Simulation summary

[HSE06] Yb(NH2)2 (I41/amd): theoretical energy band gap = 0.6 eV
[B3LYP] tetragonal AlNaSe2 (I4/mcm): theoretical energy band gap = 3.4 eV
[r2SCAN] hexagonal GaNi3Ta2 (P6_3/mmc): theoretical energy band gap = 0.0 eV
[HSE06] MoAs2Te2 (P3m1): theoretical energy band gap = 1.0 eV
[DD-RSH-CAM] rhombohedral selenium disulfide (R-3m): theoretical energy band gap = 0.9 eV
[HSE06] monoclinic Ge4InLa4Rh (C2/m): theoretical energy band gap = 0.0 eV
[r2SCAN] triclinic Ag3Cl2F6Pu (P-1): theoretical energy band gap = 0.0 eV
[HSE06] orthorhombic B6CNa (Amm2), +3% (001) biaxial strain, out-of-plane dimension fixed: theoretical energy band gap = 2.3 eV
[LDA] tetragonal Ba4Se3Te (I4/mmm): theoretical energy band gap = 1.7 eV
[rSCAN] rhombohedral Br6LuNa3 (R3): theoretical energy band gap = 5.2 eV
[PBEsol0] CaIrO3-type magnesium metagermanate: theoretical energy band gap = 5.4 eV [experimental value: MgGeO3 (Pbca): optical gap = 5.68 eV (polycrystal, 295 K, diffuse reflectance)]
[HSE06] HfS1.744O0.256 (P-3m1), configurationally random alloy: theoretical energy band gap = 2.1 eV
[HSE06] AuCd-type NbPt, +1.6% [001] uniaxial strain, lateral dimensions fixed: theoretical energy band gap = 0.0 eV [experimental value: unstrained NbPt (phase not stated): band gap = 0 eV (a metal, no gap)]
[HSE06] monoclinic Ba2N2O11Ti6 (Cm): theoretical energy band gap = 3.2 eV
[PBE0] orthorhombic Cs2F5La (Pnma): theoretical energy band gap = 8.6 eV
[HSE06] triclinic C4H10ClNO (P-1): theoretical energy band gap = 6.9 eV
[HSE06] monoclinic BaGeLi2S3Te (Cm): theoretical energy band gap = 2.4 eV
[WC] Ba3GaO (Pm-3m): theoretical energy band gap = 0.0 eV
[r2SCAN] MoSeTe (Pnnm), sheet, 2 layers: theoretical energy band gap = 1.3 eV
[BEEF-vdW] hexagonal CuGeY (P6_3mc): theoretical energy band gap = 0.0 eV
[HSE06] monoclinic AgLi2O7P2 (C2/c): theoretical energy band gap = 2.4 eV
[HSEsol] tetragonal AsBe2PSr (I4mm): theoretical energy band gap = 1.2 eV
[HSE06] KNa13LaTcSi4O20 (P1): theoretical energy band gap = 1.8 eV
[HSE06] rhombohedral AsLu2Te (R-3m): theoretical energy band gap = 0.0 eV